Simulation summary

With PBEsol+DMFT, we obtain for BaFeCoP$_{2}$ [I$\bar{4}$m2] an electronic heat capacity coefficient of 5.525 mJ/(mol K²).
Calculations on RuPd$_{3}$Ni$_{2}$ [P2/m] with PBEsol+DMFT yield an electronic heat capacity coefficient of 37.104 mJ/(mol K²).
Calculations on Ba$_{3}$Ag$_{2}$Sn$_{3}$ [Cmcm] with r2SCAN yield an E above hull of 52 meV per atom, a cohesion energy of 3.30 eV atom⁻¹, an electronic DOS g(E$_{F}$) of 0.67 per eV per atom, a γ$_{bare}$ of 12.56 mJ/(mol K²), a density of 6.00 g/cc and a formation energy with SOC of -0.600 eV atom⁻¹.
Calculations on Co$_{2}$AuZn$_{3}$ [Cmmm] with r2SCAN yield an E above hull of 77 meV per atom, a cohesion energy of 2.93 eV atom⁻¹, an electronic DOS g(E$_{F}$) of 0.23 per eV per atom, a γ$_{bare}$ of 3.30 mJ/(mol K²), a density of 10.57 g/cc and a formation energy with SOC of -0.051 eV atom⁻¹.
With r2SCAN, we obtain for SrCoGa2 [Cmcm] an E above hull of 169 meV per atom, a cohesion energy of 3.33 eV atom⁻¹, an electronic DOS g(E$_{F}$) of 0.52 per eV per atom, a γ$_{bare}$ of 4.88 mJ/(mol K²) and a density of 5.77 g/cc.
Calculations on LiBaIn [I4/mmm] with r2SCAN yield an E above hull of 0.0 meV per atom, a cohesion energy of 2.43 eV atom⁻¹, an electronic DOS g(E$_{F}$) of 0.50 per eV per atom, a γ$_{bare}$ of 3.54 mJ/(mol K²) and a density of 4.27 g/cc.
Calculations on HfTi$_{2}$InN [P4/mmm] with r2SCAN yield an E above hull of 51 meV per atom, a cohesion energy of 5.52 eV atom⁻¹, an electronic DOS g(E$_{F}$) of 0.49 per eV per atom, a γ$_{bare}$ of 5.75 mJ/(mol K²), a density of 8.52 g/cc and a formation energy with SOC of -0.941 eV atom⁻¹.
With r2SCAN, we obtain for GaRhF$_{6}$ [R$\bar{3}$] a constant-volume heat capacity at 50 K of 20.8 J/(mol K), a constant-volume heat capacity at 100 K of 66.4 J/(mol K), a constant-volume heat capacity at 200 K of 129.6 J/(mol K), a constant-volume heat capacity at 298 K of 159.2 J/(mol K), a constant-volume heat capacity at 600 K of 188.0 J/(mol K) and a constant-volume heat capacity at 1000 K of 195.2 J/(mol K).
With PBEsol+DMFT, we obtain for V$_{3}$Te$_{2}$ [I4/mmm] an electronic heat capacity coefficient of 12.990 mJ/(mol K²).
With r²SCAN+rVV10, we obtain for SrBr$_{2}$ [Pnma] a vibrational entropy at 50 K of 24.3 J/(mol K), a vibrational entropy at 100 K of 60.6 J/(mol K), a vibrational entropy at 200 K of 107.4 J/(mol K), a vibrational entropy at 298 K of 136.2 J/(mol K), a vibrational entropy at 600 K of 188.1 J/(mol K) and a vibrational entropy at 1000 K of 226.2 J/(mol K). As measured, SrBr2 (P4/n) has a standard entropy of 135.1 J/(mol K) (298 K).
With PBEsol+DMFT, we obtain for Ti$_{2}$ZnAl$_{3}$ [P6$_{3}$/mmc] an electronic heat capacity coefficient of 11.532 mJ/(mol K²).
Calculations on MnFeB$_{2}$ [P2$_{1}$/m] with r2SCAN yield an E above hull of 23 meV per atom, a cohesion energy of 5.43 eV atom⁻¹, an electronic DOS g(E$_{F}$) of 0.41 per eV per atom, a γ$_{bare}$ of 3.84 mJ/(mol K²) and a density of 6.67 g/cc.
With r²SCAN+rVV10, harmonic, at constant volume, we obtain for Sr$_{3}$PbSe$_{4}$ [Pm$\bar{3}$m] a C$_{V}$(298 K) from r2SCAN harmonic phonons of 194.4 J/(mol K).
Calculations on Ca$_{2}$MgNi$_{4}$As$_{3}$ [P$\bar{4}$m2] with r2SCAN yield an E above hull of 94 meV per atom, a cohesion energy of 3.96 eV atom⁻¹, an electronic DOS g(E$_{F}$) of 0.55 per eV per atom, a γ$_{bare}$ of 13.1 mJ/(mol K²) and a density of 5.76 g/cc.
With r2SCAN, we obtain for Y$_{3}$IrSn [Cmcm] an E above hull of 101 meV per atom, a cohesion energy of 5.31 eV atom⁻¹, an electronic DOS g(E$_{F}$) of 0.81 per eV per atom, a γ$_{bare}$ of 9.55 mJ/(mol K²), a density of 7.08 g/cc and a formation energy with SOC of -0.752 eV atom⁻¹.
Calculations on RuI$_{3}$ [C2/m] with PBEsol+DMFT yield an electronic heat capacity coefficient of 27.576 mJ/(mol K²).
With r²SCAN+rVV10, we obtain for amorphous (In$_{2}$O$_{3}$)$_{0.717}$(Ga$_{2}$O$_{3}$)$_{0.17}$(ZnO)$_{0.113}$ (remark: a learned potential made the glass) a vibrational contribution to the entropy at 300 K of 2.67 k_B per atom and a zero point energy E$_{ZP}$ of 61.5 meV per atom.
Calculations on Ti2P [P-62m] with r2SCAN yield an E above hull of 13 meV per atom, a cohesion energy of 5.40 eV atom⁻¹, an electronic DOS g(E$_{F}$) of 0.90 per eV per atom, a γ$_{bare}$ of 6.36 mJ/(mol K²) and a density of 4.77 g/cc. Measurements on Ti2P (phase not stated) find a density of 4.67 g/cm³ (X-ray).
Calculations on LaY2Pd2AgIn3 [Amm2] with r2SCAN yield an E above hull of 24 meV per atom, a cohesion energy of 4.14 eV atom⁻¹, an electronic DOS g(E$_{F}$) of 0.57 per eV per atom, a γ$_{bare}$ of 11.97 mJ/(mol K²) and a density of 7.86 g/cc.
Calculations on Cu3AmS3 [P-31m] with r2SCAN yield an E above hull of 0.0 meV per atom, a cohesion energy of 4.15 eV atom⁻¹, an electronic DOS g(E$_{F}$) of 0.51 per eV per atom, a γ$_{bare}$ of 8.47 mJ/(mol K²), a density of 6.97 g/cc and a formation energy with SOC of -0.901 eV atom⁻¹.
With r²SCAN, harmonic, we obtain for CaC$_{6}$ [P6/mmm] a ratio of upper to lower edge energy of the lowest-energy phonon gap with the r2SCAN meta-GGA (taken as 1 if gapless) of 1, a r2SCAN ZPE of 138.1 meV per atom and a r2SCAN vibrational entropy at 298 K of 74.9 J/(mol K).
Calculations on spinel Ni$_{2}$GeO$_{4}$ with harmonic phonons (r²SCAN+U, with PBEsol+U's Born charges) yield a r2SCAN+U top-to-bottom frequency ratio of the first phonon gap (1 if gapless) of 1.27, a vibrational zero-point energy at the r2SCAN+U level of 71.8 meV per atom, a lattice vibrational entropy at 298 K from r²SCAN+U harmonic phonons of 115.5 J/(mol K) and a phonon heat capacity at 298 K in the harmonic approximation (r2SCAN+U) of 129.5 J/(mol K).
With r²SCAN with the coupling to phonons, we obtain for Ti$_{2}$AlC MAX phase [P6$_{3}$/mmc] an electronic heat capacity coefficient γ$_{el}$ (r2SCAN functional) of 3.30 mJ/(mol K²). In experiments on it, the Sommerfeld coefficient is 4.6 mJ/(mol K²) (MAX phase, low-temperature heat capacity).
Calculations on Zr$_{5}$Ir$_{3}$ [P6$_{3}$/mcm] with r2SCAN yield a specific heat c at T = 300 K of 0.195 J/(g K) and a C$_{el}$ of 4.8 J/(mol K).
Calculations on Mg$_{3}$Pd$_{2}$Ag$_{2}$ [C2/m] with r2SCAN yield an E above hull of 35 meV per atom, a cohesion energy of 3.17 eV atom⁻¹, an electronic DOS g(E$_{F}$) of 0.27 per eV per atom, a γ$_{bare}$ of 4.48 mJ/(mol K²) and a density of 7.16 g/cc.
With r2SCAN, we obtain for AgHfSi$_{2}$O$_{7}$ [C2] a vibrational entropy at 50 K of 21 J/(mol K), a vibrational entropy at 100 K of 59 J/(mol K), a vibrational entropy at 200 K of 139 J/(mol K), a vibrational entropy at 298 K of 206 J/(mol K), a vibrational entropy at 600 K of 359 J/(mol K) and a vibrational entropy at 1000 K of 488 J/(mol K).
With PBEsol+DMFT, we obtain for Fe$_{5}$CoNi$_{2}$ [I4/mmm] an electronic heat capacity coefficient of 163.20 mJ/(mol K²).
With Eliashberg theory (on r²SCAN's linear response, with PBEsol's spin-orbit correction), we obtain for kotulskite (PdTe) a Sommerfeld constant from r2SCAN with any spin-orbit coupling correction included of 6.13 mJ/(mol K²), an anisotropic Eliashberg Tc with the r2SCAN functional (incl. SOC correction, if any) of 4.3 K, a λ of 0.81, a T$_{c}$ (isotropic Migdal–Eliashberg) of 4.1 K, a superconducting gap variation across the Fermi surface (r2SCAN, SOC-corrected where applicable) of 35 % and a clean-limit London penetration depth (r2SCAN, with any spin-orbit correction) of 50 nm. In experiments on PdTe (P63/mmc), the Sommerfeld coefficient is 6.3 mJ/(mol K²) (below 10 K, from the heat capacity, on a polycrystal), the electron–phonon coupling constant is 0.7 (polycrystal, by McMillan's formula, McMillan formula from Tc and a Debye temperature of 200 K) and the superconducting temperature is 3.85 K (B8_1).
With PBEsol+DMFT, we obtain for Pd2P [Fm-3m] an electronic heat capacity coefficient of 4.413 mJ/(mol K²).
With r²SCAN+rVV10, we obtain for Tl2PaPuS4 [P2/m] an E above hull of 92 meV per atom, a cohesion energy of 4.86 eV atom⁻¹, an electronic DOS g(E$_{F}$) of 0.30 per eV per atom, a γ$_{bare}$ of 5.68 mJ/(mol K²), a density of 7.90 g/cc and a formation energy with SOC of -1.371 eV atom⁻¹.
With r²SCAN, harmonic, we obtain for Tm$_{7}$TiTa$_{8}$C$_{16}$ [P$\bar{1}$] a ratio of upper to lower edge energy of the lowest-energy phonon gap with the r2SCAN meta-GGA (taken as 1 if gapless) of 1.06, a r2SCAN ZPE of 65.5 meV per atom and a r2SCAN vibrational entropy at 298 K of 669 J/(mol K).
Calculations on Ag$_{4}$ZnGa [Pnma] with r2SCAN yield an E above hull of 0.0 meV per atom, a cohesion energy of 2.67 eV atom⁻¹, an electronic DOS g(E$_{F}$) of 0.22 per eV per atom, a γ$_{bare}$ of 3.12 mJ/(mol K²) and a density of 9.55 g/cc.